Computed values

compound & symmetry & case & experimental value & theory & remark & result \\
\hline
triclinic HfZrO4(001) [baddeleyite (001)] covered by cubic SrO(100) & - & - & - & r2SCAN+rVV10 & - & work of separation W_sep 1.62 J m⁻²; shortest interatomic distance across the interface 2.12 Å; interfacial dipole shift -2.98 eV \\
Mg3Pt12Bi & P4/mmm & - & - & DFT (r2SCAN) & - & Pt 5d orbital occupancy per atom 9.1; Pt 5d-band center vs. EF (occupied states) -3.27 eV; Bi 6s orbital occupancy per atom 1.8; Bi 6s-band center vs. EF (occupied states) -11.24 eV; Bi 6p orbital occupancy per atom 2.9; Bi 6p-band center vs. EF (occupied states) -5.44 eV \\
ScTaCo2Sb2 & Pmn21 & - & - & r2SCAN + SOC & The undoped crystal's own electrons and holes change the coefficient by 10 μV/K or more up to 10¹⁹ per cm³ at 900 K, and the second set's often at heavier doping and lower temperature too. Those values hang on the gap, and on giving electrons and holes the same relaxation time. HSE06 gives these bands a gap of 1.21 eV & intrinsic σ/τ along the a axis at 600 K 0.0014 ×10¹⁸ per Ω m s; intrinsic σ/τ along the a axis at 900 K 0.054 ×10¹⁸ per Ω m s; intrinsic b-axis conductivity normalised by the relaxation time τ at 600 K 0.00035 ×10¹⁸ per Ω m s; intrinsic b-axis conductivity normalised by the relaxation time τ at 900 K 0.016 ×10¹⁸ per Ω m s; intrinsic c-axis conductivity per unit relaxation time (σc/τ) at T = 600 K 0.0011 ×10¹⁸ per Ω m s; intrinsic c-axis conductivity per unit relaxation time (σc/τ) at T = 900 K 0.041 ×10¹⁸ per Ω m s \\
KBe2(BO3)F2 (potassium fluoroboratoberyllate) & R32, #155 & - & volume 11.78 Å³/atom (diffraction) & DFT (r2SCAN) & - & atomic volume 11.6 Å³/atom \\
In2 N7 Sc3 Y2 & R3m, #160 & (0001) biaxial strain, ε = -3% & - & PET-OMat-S (machine-learned potential) & without LO-TO splitting & highest Γ-point phonon frequency 627 cm⁻¹ \\
Cs5 F12 Np2 & C2/m, #12 & - & - & DFT (r2SCAN) & - & atomic volume 22.0 Å³/atom \\
In4 Lu5 Ni2 & Pbam, #55 & - & - & DFT (r2SCAN) & - & atomic volume 21.8 Å³/atom \\
non-crystalline Sn15.6Ge9.4W6.2O68.8 & - & - & - & DFT (r2SCAN) & a learned potential made the glass & dielectric constant κ (static) 10.4 \\
Mg1 Zn1 Zr2 & Cm, #8 & - & - & DFT (r2SCAN) & - & spectral width of the hyperbolic regime 0.00 eV; mean interband ε″ (800–2500 nm) 40 \\
Ac6 Mo1 O12 & R-3, #148 & - & - & hybrid DFT (HSE06) & - & calculated band gap 3.60 eV \\
Gd2S3-type scandium sesquioxide & - & - & Sc2O3 (Ia-3): cohesive energy 7.03 eV per atom (with the zero-point motion left in, extrapolated to 0 K, from enthalpies of formation and atomisation); Sc2O3 (cubic, Ia-3): density 3.864 g/cm³ (298 K) & DFT (r2SCAN) & - & energy above hull (E_hull) 151 meV/atom; cohesive energy 7.02 eV/atom; crystal density 4.44 g cm⁻³ \\
CsRbLi2Mo2O8 & P3 & - & - & MACE-MPA-0 (machine-learned potential) & - & modulus of rigidity (Hill average) 14.20 GPa; E_VRH 36.11 GPa; highest phonon frequency at q = 0 for the cell used in the calculation 889.7 cm⁻¹; ΔE_mix vs. P63 RbLiMoO4 and P63 CsLiMoO4 1.008 meV/atom; νH 0.271; longitudinal sound speed in the polycrystalline material 3.696 km/s \\